r²SCAN predicts that Y6Sr2BaO12 (P-6) has a phonon entropy at 50 K of 36 J/(mol K), a phonon entropy at 100 K of 130 J/(mol K), a phonon entropy at 200 K of 330 J/(mol K), a phonon entropy at 298 K of 491 J/(mol K), a phonon entropy at 600 K of 823 J/(mol K) and a phonon entropy at 1000 K of 1084 J/(mol K).
r²SCAN predicts that double perovskite NbGaCa2O6 has a phonon entropy at 50 K of 7 J/(mol K), a phonon entropy at 100 K of 39 J/(mol K), a phonon entropy at 200 K of 119 J/(mol K), a phonon entropy at 298 K of 189 J/(mol K), a phonon entropy at 600 K of 341 J/(mol K) and a phonon entropy at 1000 K of 463 J/(mol K).
r²SCAN predicts that Ba2PdPt3As4 (P-4m2) has a ΔE_hull of 49 meV per atom, a cohesive energy (E_coh) of 4.53 eV atom⁻¹, a N(E_F) of 0.57 per eV per atom, a γ_band of 13.5 mJ/(mol K²), a calculated density of 9.99 g/cm^3 and a formation energy with SOC of -0.851 eV atom⁻¹.
PBEsol+DMFT predicts that Ti2ZnGe (P4/mmm) has a γ of 9.092 mJ/(mol K²).
PBEsol+DMFT gives Zr2Nb9 (C2/m) a γ of 40.36 mJ/(mol K²).
r²SCAN predicts that CuNi4Sc5 (P4/mmm) has a ΔE_hull of 1 meV per atom, a cohesive energy (E_coh) of 4.69 eV atom⁻¹, a N(E_F) of 0.69 per eV per atom, a γ_band of 16.4 mJ/(mol K²) and a calculated density of 5.48 g/cm^3.
r²SCAN gives Al2CO (I-42d) a frequency of the lowest Γ-point optical mode (negative values denote imaginary frequencies) of 280.5 cm-1, a directionally averaged linear coefficient of thermal expansion (CTE) at 300 K of 4.970 ppm/°C, a macroscopic Grüneisen parameter at 300 K of 1.023, a heat capacity at constant pressure (300 K) of 65.88 J/(mol K) and a third-law entropy at 298.15 K of 49.24 J/(mol K).
r²SCAN predicts that ordered Rb0.25Na0.75O2 (I4/mmm) has a ΔE_hull of 27 meV per atom, a cohesive energy (E_coh) of 3.07 eV atom⁻¹, a N(E_F) of 0.36 per eV per atom, a γ_band of 2.52 mJ/(mol K²) and a calculated density of 2.65 g/cm^3.
r²SCAN predicts that RbAu(SeO4)2 (C2/m) has an isochoric heat capacity C_V at T = 50 K of 66 J/(mol K), an isochoric heat capacity C_V at T = 100 K of 121 J/(mol K), an isochoric heat capacity C_V at T = 200 K of 186 J/(mol K), an isochoric heat capacity C_V at T = 298 K of 223 J/(mol K), an isochoric heat capacity C_V at T = 600 K of 272 J/(mol K) and an isochoric heat capacity C_V at T = 1000 K of 288 J/(mol K).
r²SCAN predicts that NpCuLiO4 (Imma) has a ΔE_hull of 103 meV per atom, a cohesive energy (E_coh) of 5.33 eV atom⁻¹, a N(E_F) of 0.07 per eV per atom, a γ_band of 1.12 mJ/(mol K²), a calculated density of 6.94 g/cm^3 and a formation energy with SOC of -2.321 eV atom⁻¹.
r²SCAN gives MoTa3Rb2O12 (R-3m) a ΔE_hull of 74 meV per atom, a cohesive energy (E_coh) of 6.25 eV atom⁻¹, a N(E_F) of 0.39 per eV per atom, a γ_band of 16.7 mJ/(mol K²), a calculated density of 5.88 g/cm^3 and a formation energy with SOC of -2.632 eV atom⁻¹.
r2SCAN+rVV10 gives GaGdI (P-3m1) a ΔE_hull of 0.0 meV per atom, a cohesive energy (E_coh) of 4.13 eV atom⁻¹, a N(E_F) of 0.11 per eV per atom, a γ_band of 0.78 mJ/(mol K²), a calculated density of 6.72 g/cm^3 and a formation energy with SOC of -1.197 eV atom⁻¹.
r²SCAN predicts that Zn2ScY3 (Pmc21) has a ΔE_hull of 14 meV per atom, a cohesive energy (E_coh) of 3.49 eV atom⁻¹, a N(E_F) of 0.32 per eV per atom, a γ_band of 4.50 mJ/(mol K²) and a calculated density of 5.01 g/cm^3.
r²SCAN predicts that AlZn2Cu8 (C2/m) has a ΔE_hull of 7 meV per atom, a cohesive energy (E_coh) of 3.54 eV atom⁻¹, a N(E_F) of 0.27 per eV per atom, a γ_band of 6.9 mJ/(mol K²) and a calculated density of 8.36 g/cm^3.
r2SCAN+rVV10 gives NbTa2Te2Se4 (P3m1) a ΔE_hull of 37 meV per atom, a cohesive energy (E_coh) of 5.13 eV atom⁻¹, a N(E_F) of 0.44 per eV per atom, a γ_band of 9.36 mJ/(mol K²), a calculated density of 7.65 g/cm^3 and a formation energy with SOC of -0.768 eV atom⁻¹.
PBEsol+DMFT gives hexagonal NbB2 a γ of 2.610 mJ/(mol K²). Measurements on it find a Sommerfeld coefficient of 2.22 mJ/(mol K²) (roughly, below 10 K, by relaxation calorimetry, on a polycrystal).